First-principles data

With r2SCAN + SOC, we obtain for LaCo₅ [Imma] a magnetic anisotropy constant of 1.40 MJ/m³, a magnetic anisotropy energy of 0.15 meV per magnetic atom, a magnetic anisotropy field of 3.4 T, a magnetic hardness parameter of 1.30, a bound on the energy product of 208 kJ/m³ and a spin magnetisation of 1.02 T. As measured, LaCo5 (CaCu5 type, P6/mmm) has a magnetic anisotropy constant of 6.3 MJ/m³ and a saturation magnetisation of 0.91 T (298 K).
Calculations on Sr₆Au₅Bi [Cmmm] with r2SCAN meta-GGA yield a unscreened plasma energy of free electrons of 3.28 eV, a least unscreened plasma energy over polarisations of 2.81 eV, a lowest plasmon of 9.71 eV, a plasmonic quality −ε1/ε2 at 633 nm of 0.49, a sunlight absorbed by an opaque piece of 46 % and a daylight through a 10 nm film of 43 %.
Calculations on LiAsF₆·H₂O [Imma] with HSE06 hybrid DFT yield a calculated band gap of 7.10 eV.
Calculations on ε1-copper germanide [Pmmn] with PET-MAD-S 1.6 (machine-learned potential) yield a volume of 12.3 Å³/atom.
Calculations on ZnSb (zinc monoantimonide) [P2₁/c] with r2SCAN+rVV10 yield a calculated least direct gap slope with log volume of -5.69 eV and a hydrostatic bulk modulus of 49.8 GPa. As measured, ZnSb (Pbca) has a bulk modulus of 54.75 GPa (single crystal, 300 K, Hill average of ultrasonic elastic constants).
With r2SCAN+rVV10, we obtain for C₁₃H₂₂N₂O [P1̄] a formation energy of -0.20 eV/atom.
With r2SCAN meta-GGA, we obtain for LaMgZn [P6̄m2] a quadrupole coupling size (Mg) of 5.69 MHz, a highest NQR line (Mg) of 1.71 MHz, a field gradient Vzz (Zn) of 5.42 ×10²¹ V/m², a field gradient's asymmetry (Zn) of 0.00, a quadrupole coupling size (Zn) of 16.0 MHz and a highest NQR line (Zn) of 4.80 MHz.
Calculations on ZnGa₂TiN₄ [I4̄2m] with r2SCAN+rVV10 yield a shear modulus of 82 GPa and a Young's modulus of 214 GPa.
Calculations on BeCdO₂ [I4̄2d] (pressure: 6 GPa) with r2SCAN+D3(BJ)-ATM yield a lowest optical phonon at the zone centre (negative if imaginary) of 125.6 cm⁻¹, a mean electronic relative permittivity of 4.219, a long-wavelength refractive index (mean over directions) of 2.054 and a birefringence (extraordinary less ordinary index) of -0.010.
With mBEEF, we obtain for ordered Mg₀.₂₅Hg₀.₅Zn₀.₂₅Te [P3m1] a calculated widest gap near the Fermi level of 0.352 eV and a calculated gap between filled and empty levels of 0.352 eV.
Calculations on a vacancy of B next to a vacancy of N in BN [F-43m] with r2SCAN meta-GGA yield a lowest energy found relative to the nearest pair (charge 0, 2.99 Å apart) of 1.93 eV.
Calculations on HfMoC₂ [R3m] with r2SCAN meta-GGA (remark: metallic, and in good metals electrons carry most of the heat) yield a bulk over shear modulus of 1.47, a longitudinal sound speed of 7.19 km/s, a transverse sound speed of 4.30 km/s, a mean sound speed of 4.75 km/s, a Debye temperature of 629 K and a minimum lattice thermal conductivity of 1.7 W/(m K).
With r2SCAN+rVV10, we obtain for Ba2RhAs [P21/m] a bulk over shear modulus of 4.08, a longitudinal sound speed of 2.99 km/s, a transverse sound speed of 1.28 km/s, a mean sound speed of 1.45 km/s, a Debye temperature of 140 K and a minimum lattice thermal conductivity of 0.32 W/(m K).
Calculations on KVI4 [P-1] with r2SCAN+U+rVV10 yield a mean electron effective mass of 11.00 m_e.
Calculations on perovskite Mn₂CrSbO₆ with r2SCAN+U yield a distance to the next valence band of its spin of 0.00 eV.
With r2SCAN+rVV10, we obtain for C₁₃H₆S₁₂ [P1̄] an energy above hull of 301 meV/atom, a cohesive energy of 4.64 eV/atom and a density of 1.96 g/cm³.